Computed values

With r²SCAN+rVV10, we obtain for amorphous Al76Hf12Si12 oxide (remark: a learned potential made the glass) a specific mass of 4.07 g/cm^3.
With HSE, we obtain for Na₂CeNpBr₈ (P-1, No. 2) a computed energy band gap of 3.36 eV.
Calculations on a TiMo₂Si(1 1 0) slab (P4₂/mmc, No. 131) with r²SCAN yield a work function φ of 4.10 eV.
With r²SCAN, we obtain for Cu2AgSn4 (R-3m) a density of states at the Fermi level with spin-orbit coupling of 0.36 per eV per atom.
With HSE06+SOC, we obtain for Rh₆Sn₅B₂ (P-62m, No. 189) a Seebeck coefficient along a at zero doping and T = 300 K of 0 μV K⁻¹, a Seebeck coefficient along a at zero doping and T = 600 K of -2 μV K⁻¹, a Seebeck coefficient along a at zero doping and T = 900 K of -7 μV K⁻¹, an undoped c-axis Seebeck coefficient at room temperature of 12 μV K⁻¹, an undoped c-axis Seebeck coefficient at 600 K of 19 μV K⁻¹ and an undoped c-axis Seebeck coefficient at 900 K of 22 μV K⁻¹.
Calculations on Ca₃Pd₂P₃ (Cmcm, No. 63) with r²SCAN yield an ε_1 at 633 nm of 8.6 and an Im(ε) at 633 nm of 8.5.
Calculations on a vanadium atom occupying a zirconium lattice site in tetragonal zirconia with DD-RSH-CAM yield a zero-phonon line (ZPL) for electron capture at q = 0 of 3.68 eV, a lattice relaxation energy for electron capture by the 0 charge state of 1.53 eV, a ⟨ħω⟩ (e⁻ capture, initial q = 0) of 76 meV, a lower-bound Huang-Rhys factor for capture of an electron by the defect with charge 0 of 20.0, a classical barrier height E_b for radiationless electron capture at defect charge 0 of 0.76 eV and an emission peak energy for radiative electron capture in charge state 0 of 2.16 eV.
Calculations on amorphous Si–Sc–Ta–O–N (25.4 at.% Si, 9.7 at.% Sc, 2.2 at.% Ta, 45.7 at.% O and 16.9 at.% N) with a learned potential yield a specific mass of 3.246 g/cm^3, an atomic number density ρ_0 of 77.426 atoms/nm³ and a coordination number averaged over all cations of 4.501.
As measured, C12H14N4O2 (P21/c) has a volume of 9.33 Å³/atom (288 K, diffraction). With r²SCAN+rVV10, we obtain for C12H14N4O2 (P21/c) an atomic volume of 8.5 Å³ per atom.
With GGA-PBEsol, we obtain for Cu₂Ni₂Al₅Si₃ (Fmm2, No. 42) an E_f of -0.35 eV per atom.
With r²SCAN, we obtain for TiGe₁₅Te₈Se₈ (P1, No. 1) a volumetric mass density of 5.63 g/cm^3, a formation energy ΔE_cp relative to the most competing phases of 116 meV per atom and a cohesive energy E_c of 3.29 eV per atom.
With r²SCAN, we obtain for RbLiZn2O3 (P42/mnm) (at 300 K) a median phonon group velocity (heat-carrying modes, minimum-κ direction) of 1.8 km/s and a median heat-carrier lifetime in the least thermally conductive direction of 21 ps.
With r²SCAN, we obtain for K₆Si₂O₇ (P2₁/c, No. 14) a root-mean-square displacement of potassium atoms along a at 298 K of 0.123 Å, a u_rms(K) along b at 298 K of 0.122 Å, a √⟨u_c²⟩ of K at 298 K of 0.131 Å, a root-mean-square displacement of silicon atoms along a at 298 K of 0.092 Å, a u_rms(Si) along b at 298 K of 0.083 Å and a √⟨u_c²⟩ of Si at 298 K of 0.090 Å.
Calculations on a neutral B interstitial in WB2 (R-3m) (36-atom cell, B-rich) with r²SCAN yield a defect formation enthalpy ΔH_f of 1.72 eV.
With r²SCAN, we obtain for NbV2B (Cmcm) an electric field gradient (EFG) V_zz at niobium nuclei of 6.47 ×10²¹ V/m², a Nb quadrupolar asymmetry parameter η_Q of 0.15, a magnitude of C_Q(Nb) of 50.1 MHz, a highest NQR transition frequency for Nb of 8.33 MHz, an electric field gradient (EFG) V_zz at vanadium nuclei of -2.67 ×10²¹ V/m² and a V quadrupolar asymmetry parameter η_Q of 0.59.
Calculations on Co3InSnS2 (R-3m) with HSE06+SOC yield an a-axis electrical conductivity per relaxation time σ/τ of the undoped material at 600 K of 0.033 ×10¹⁸ per Ω m s, an a-axis electrical conductivity per relaxation time σ/τ of the undoped material at 900 K of 0.44 ×10¹⁸ per Ω m s, a σ_cc/τ at zero doping and T = 600 K of 0.055 ×10¹⁸ per Ω m s and a σ_cc/τ at zero doping and T = 900 K of 0.82 ×10¹⁸ per Ω m s.
Calculations on LiCaNiH₆ (F-43m, No. 216) with r²SCAN yield a weight fraction released as H₂ in the first step of 0.90 %.
Calculations on Co₂Al (P-3m1, No. 164) with r²SCAN yield a compression modulus of 177 GPa.
With r²SCAN+U, we obtain for Cs₂Cu₃VF₁₂ (Cm, No. 8) an average Bader charge of Cs of 0.95 e, an average Bader charge of Cu of 1.45 e, an average Bader charge of V of 2.44 e and an average Bader charge of F of -0.72 e.
With r²SCAN+rVV10, we obtain for Sr₂LaY₂Se₄I₂ (P3m1, No. 156) a modulus of rigidity of 16 GPa and a Young's modulus E of 43 GPa.
Calculations on La₆PdAu (I4/mmm, No. 139) with r²SCAN yield an atomic volume of 30.3 Å³ per atom.
With r²SCAN+SOC, we obtain for CB electrons in gallium iodate (P6₃, No. 173) a maximum S²σ/τ at room temperature of 9.5 ×10¹⁰ W/(m K² s), a maximum S²σ/τ at 600 K of 11 ×10¹⁰ W/(m K² s) and a maximum S²σ/τ at 900 K of 12 ×10¹⁰ W/(m K² s).
With r²SCAN, we obtain for AgBi2PtO6 (R3) an E_f of -0.82 eV per atom.
Measurements on GaAlO3 (alloy, R-3c) find a band gap of 6.45 eV (film, XPS energy-loss onset). Calculations on GaAlO3 (Cc) with HSE yield a computed smallest direct gap of 5.17 eV.